Task: estimate the r2SCAN result for CuO2Rb3 (space group #14).
Answer: CV,m at 50 K 65.4 J/(mol K), CV,m at 100 K 103.8 J/(mol K), CV,m at 200 K 127.8 J/(mol K), CV,m at 298 K 137.4 J/(mol K), CV,m at 600 K 145.8 J/(mol K) and CV,m at 1000 K 148.2 J/(mol K)

Q: What does PET-OMAD-S (machine-learned potential) give for WB2 (tungsten diboride) (space group #59)?
A: The min. optical phonon freq. at Γ (imag. as negative) is 138.7 cm^-1, the αV/3 (300 K) is 5.039 ppm/°C, the mean Gruneisen parameter ⟨γ⟩ (300 K) is 1.504, the heat capacity at constant pressure (300 K) is 49.35 J/(mol K) and the entropy (298.15 K) is 43.86 J/(mol K).
Experimentally, WB2 (P63/mmc) has a linear thermal expansion coefficient of 3.6 10⁻⁶/K (in the basal plane, 300 K, high-temperature X-ray powder diffraction).

Q: What does r2SCAN give for α-calcium hydride (CaH2)?
A: The CV,m at 50 K is 5.1 J/(mol K), the CV,m at 100 K is 15.0 J/(mol K), the CV,m at 200 K is 26.4 J/(mol K), the CV,m at 298 K is 37.8 J/(mol K), the CV,m at 600 K is 59.4 J/(mol K) and the CV,m at 1000 K is 68.4 J/(mol K).
When it is measured, the heat capacity is 41 J/(mol K) (298.15 K).

Q: What does PBEsol+DMFT give for B2NiY (space group #38)?
A: The Sommerfeld coefficient γ is 6.792 mJ/(mol K²).

Task: estimate the PBEsol+DMFT result for Fe3Ge2Pb (space group #191).
Answer: Sommerfeld coefficient γ 97.20 mJ/(mol K²)

Task: estimate the r2SCAN result for YMgGa2 (space group P4/mmm).
Answer: E above hull 80 meV/atom, atomization energy per atom 3.38 eV/atom, density of states at the Fermi level 0.28 per eV per atom, unrenormalized Sommerfeld coefficient γ0 2.60 mJ/(mol K²) and ρ_calc 5.18 g/cm³

Task: estimate the r2SCAN+rVV10 result for BrSe2U (space group #63).
Answer: E above hull 113 meV/atom, atomization energy per atom 4.51 eV/atom, density of states at the Fermi level 0.36 per eV per atom, unrenormalized Sommerfeld coefficient γ0 3.44 mJ/(mol K²), ρ_calc 7.41 g/cm³ and SOC-corrected formation energy -1.310 eV/atom

Task: estimate the r2SCAN result for Au2CuMn (space group #59).
Answer: E above hull 28 meV/atom, atomization energy per atom 3.69 eV/atom, density of states at the Fermi level 0.37 per eV per atom, unrenormalized Sommerfeld coefficient γ0 3.52 mJ/(mol K²), ρ_calc 13.78 g/cm³ and SOC-corrected formation energy -0.214 eV/atom

Q: What does r2SCAN+rVV10 give for CaZrBi2 (space group R-3m)?
A: The E above hull is 0.0 meV/atom, the atomization energy per atom is 4.06 eV/atom, the density of states at the Fermi level is 0.21 per eV per atom, the unrenormalized Sommerfeld coefficient γ0 is 2.04 mJ/(mol K²), the ρ_calc is 7.71 g/cm³ and the SOC-corrected formation energy is -0.725 eV/atom.

Q: What does r2SCAN give for BaCu2RhF8 (space group C2/m)?
A: The E above hull is 153 meV/atom, the atomization energy per atom is 4.11 eV/atom, the density of states at the Fermi level is 0.51 per eV per atom, the unrenormalized Sommerfeld coefficient γ0 is 14.4 mJ/(mol K²) and the ρ_calc is 4.99 g/cm³.

Task: estimate the r2SCAN result for CuTaF6 (space group R-3).
Answer: phonon contribution to the entropy (T = 50 K) 40.0 J/(mol K), phonon contribution to the entropy (T = 100 K) 95.2 J/(mol K), phonon contribution to the entropy (T = 200 K) 182.4 J/(mol K), phonon contribution to the entropy (T = 298 K) 245.6 J/(mol K), phonon contribution to the entropy (T = 600 K) 372.8 J/(mol K) and phonon contribution to the entropy (T = 1000 K) 471.2 J/(mol K)

Q: What does r2SCAN+rVV10 give for NbSeSi (space group #129)?
A: The E above hull is 29 meV/atom, the atomization energy per atom is 5.53 eV/atom, the density of states at the Fermi level is 0.38 per eV per atom, the unrenormalized Sommerfeld coefficient γ0 is 2.70 mJ/(mol K²) and the ρ_calc is 6.00 g/cm³.

Task: estimate the r2SCAN result for LaY2Ag2Al7 (space group R-3m).
Answer: E above hull 0.0 meV/atom, atomization energy per atom 4.11 eV/atom, density of states at the Fermi level 0.39 per eV per atom, unrenormalized Sommerfeld coefficient γ0 10.9 mJ/(mol K²) and ρ_calc 5.01 g/cm³

Q: What does r2SCAN give for Ni2VZn (space group #123)?
A: The E above hull is 5 meV/atom, the atomization energy per atom is 4.09 eV/atom, the density of states at the Fermi level is 0.59 per eV per atom, the unrenormalized Sommerfeld coefficient γ0 is 5.56 mJ/(mol K²) and the ρ_calc is 8.38 g/cm³.

Q: What does PBEsol+DMFT give for LuNi5 (space group P6/mmm) (+1% uniaxial strain along [0001])?
A: The Sommerfeld coefficient γ is 39.414 mJ/(mol K²).

Task: estimate the PBEsol+DMFT result for the Fe2LaSi (11-20) surface (space group #166) (6.1 Å film).
Answer: Sommerfeld coefficient γ 91.16 mJ/(mol K²)

Task: estimate the r2SCAN result for Y2Ni3Si (space group R-3m).
Answer: E above hull 64 meV/atom, atomization energy per atom 5.02 eV/atom, density of states at the Fermi level 0.55 per eV per atom, unrenormalized Sommerfeld coefficient γ0 7.80 mJ/(mol K²) and ρ_calc 6.84 g/cm³

Q: What does r2SCAN give for FeInNb2 (space group #123)?
A: The E above hull is 71 meV/atom, the atomization energy per atom is 4.98 eV/atom, the density of states at the Fermi level is 0.45 per eV per atom, the unrenormalized Sommerfeld coefficient γ0 is 4.24 mJ/(mol K²) and the ρ_calc is 8.66 g/cm³.

Task: estimate the r2SCAN result for Cr6Ir5Rh (space group #71).
Answer: E above hull 9 meV/atom, atomization energy per atom 5.39 eV/atom, density of states at the Fermi level 1.24 per eV per atom, unrenormalized Sommerfeld coefficient γ0 35.2 mJ/(mol K²), ρ_calc 13.99 g/cm³ and SOC-corrected formation energy -0.224 eV/atom

Task: estimate the PBEsol+DMFT result for Al4FeIr2 (space group #131).
Answer: Sommerfeld coefficient γ 6.531 mJ/(mol K²)

Task: estimate the r2SCAN result for ordered TiGe1.5Si0.5 (space group #20).
Answer: specific heat (300 K) 0.412 J/(g K) and electronic contribution to the heat capacity 0.6 J/(mol K)

Task: estimate the r2SCAN+rVV10 result for AgBr6GeK2 (space group #14).
Answer: E above hull 29 meV/atom, atomization energy per atom 2.91 eV/atom, density of states at the Fermi level 0.18 per eV per atom, unrenormalized Sommerfeld coefficient γ0 4.2 mJ/(mol K²) and ρ_calc 4.17 g/cm³

Task: estimate the PBEsol+DMFT result for Ca2Ga4Li3Ni (space group #115).
Answer: Sommerfeld coefficient γ 14.54 mJ/(mol K²)

Q: What does r2SCAN give for Fe6Ni5Rh (space group #65)?
A: The E above hull is 35 meV/atom, the atomization energy per atom is 4.82 eV/atom, the density of states at the Fermi level is 0.70 per eV per atom, the unrenormalized Sommerfeld coefficient γ0 is 19.8 mJ/(mol K²) and the ρ_calc is 8.78 g/cm³.

Q: What does r2SCAN give for YNi3AuB (space group P6/mmm)?
A: The CV,m at 50 K is 35.4 J/(mol K), the CV,m at 100 K is 81.6 J/(mol K), the CV,m at 200 K is 117.6 J/(mol K), the CV,m at 298 K is 132.0 J/(mol K), the CV,m at 600 K is 144.6 J/(mol K) and the CV,m at 1000 K is 147.6 J/(mol K).

Q: What does r2SCAN+rVV10 give for Ba3InZn (space group #63)?
A: The E above hull is 37 meV/atom, the atomization energy per atom is 2.51 eV/atom, the density of states at the Fermi level is 0.62 per eV per atom, the unrenormalized Sommerfeld coefficient γ0 is 7.30 mJ/(mol K²) and the ρ_calc is 4.78 g/cm³.

Task: estimate the r2SCAN result for Ir5MnZr6 (space group #65).
Answer: E above hull 117 meV/atom, atomization energy per atom 6.82 eV/atom, density of states at the Fermi level 0.74 per eV per atom, unrenormalized Sommerfeld coefficient γ0 21.0 mJ/(mol K²), ρ_calc 12.14 g/cm³ and SOC-corrected formation energy -0.731 eV/atom

Task: estimate the r2SCAN+U result for Sr2MnO3F (space group P4/nmm).
Answer: CV,m at 50 K 28.7 J/(mol K), CV,m at 100 K 75.6 J/(mol K), CV,m at 200 K 126.7 J/(mol K), CV,m at 298 K 147.7 J/(mol K), CV,m at 600 K 166.6 J/(mol K) and CV,m at 1000 K 171.5 J/(mol K)

Q: What does PBEsol+DMFT give for a (11-20) film of CuO2Br (about 9 Å thick (on the ordered crystal's own axes), with Ni for the outermost Cu)?
A: The Sommerfeld coefficient γ is 23.432 mJ/(mol K²).

Task: estimate the r2SCAN+rVV10 result for CrCsCuSe2Te (space group #11).
Answer: E above hull 24 meV/atom, atomization energy per atom 3.55 eV/atom, density of states at the Fermi level 0.27 per eV per atom, unrenormalized Sommerfeld coefficient γ0 3.78 mJ/(mol K²), ρ_calc 5.55 g/cm³ and SOC-corrected formation energy -0.786 eV/atom

Q: What does r2SCAN give for Ca2Ga4MnPt3 (space group #115)?
A: The E above hull is 28 meV/atom, the atomization energy per atom is 4.40 eV/atom, the density of states at the Fermi level is 0.47 per eV per atom, the unrenormalized Sommerfeld coefficient γ0 is 11.0 mJ/(mol K²), the ρ_calc is 8.86 g/cm³ and the SOC-corrected formation energy is -0.802 eV/atom.

Task: estimate the r2SCAN result for AgBiO3 (space group R-3).
Answer: E above hull 61 meV/atom, atomization energy per atom 3.40 eV/atom, density of states at the Fermi level 0.15 per eV per atom, unrenormalized Sommerfeld coefficient γ0 1.80 mJ/(mol K²), ρ_calc 8.23 g/cm³ and SOC-corrected formation energy -0.569 eV/atom
Experimentally, it has a density of 8.18 g/cm³ (ilmenite-type, 296 K, from unit cell, neutron powder diffraction).